Simulation summary

Crystal & Symmetry & System & Method & Remark & Result & experiment \\
\hline
rhombohedral AgScO$_{2}$(0001)/c-BN(110) heterostructure & - & - & r2SCAN+rVV10 with HSE06 band edges & - & valence band discontinuity ΔE$_{v}$ (positive if higher in AgScO$_{2}$) 2.52 eV; conduction band discontinuity ΔE$_{c}$ (positive if higher in AgScO$_{2}$) 0.253 eV & - \\
tetraindium triselenide (In$_{4}$Se$_{3}$) & Pnnm & - & r2SCANh & - & length of lattice vector a 12.471 Å; lattice parameter b 15.739 Å; c lattice constant 4.089 Å & a = 15.297, b = 12.308, c = 4.081 Å (orthorhombic layered, X-ray diffraction, on the paper's own axes) \\
AgHgTeI & P212121 & - & r2SCAN+rVV10 & - & incompressibility 22 GPa & - \\
Y$_{6}$ScMg$_{22}$ & R3m & - & DFT-r2SCAN & - & net spin moment 0.0 μB per atom & - \\
RbCoRhS3 & P21/m & - & DFT-HSE06 & - & calculated smallest direct gap 2.25 eV & - \\
Ti$_{5}$In$_{2}$Sb & I4/mmm & - & DFT-r2SCAN & - & g(E$_{F}$) 0.80 per eV per atom & - \\
CuSiO$_{3}$·H$_{2}$O & R$\bar{3}$ & - & SCAN & - & ΔE$_{f}$ -1.7 eV per atom & formation enthalpy -324.8 kcal/mol for CuSiO3(H2O), or -1.761 eV/atom (dioptase) \\
Y2Se2Te & Immm & - & DFT-PBEsol & - & calculated direct band gap 1.693 eV & - \\
WMoSe$_{3}$S & P3m1 & calculated at 600 K & r2SCAN+rVV10 & - & median mean free path of heat-carrying phonons 94 nm; v$_{median}$ of heat-carrying phonons 2.8 km s⁻¹; thermal-conductivity-weighted median phonon lifetime 25 ps & - \\
Er1 K3 O6 Sm2 & C2/m, no. 12 & - & DFT-HSE06 & 4f levels left out & calculated smallest direct gap 5.47 eV & - \\
Ba$_{3}$TiO$_{5}$ & R3c & - & DFT-r2SCAN & - & net spin moment 0.0 μB per atom & - \\
SrFeBP$_{2}$O$_{8}$(OH)$_{2}$ & C2/c & - & r2SCAN+U & - & AFM ordering temperature (T$_{N}$) 33 K; mean-field transition temperature T$_{MF}$ 64 K; Curie–Weiss temperature -64 K; spin-wave bandwidth 6.6 meV; highest magnon speed 4.6 km s⁻¹; lowest magnon propagation speed 0.40 km s⁻¹ & - \\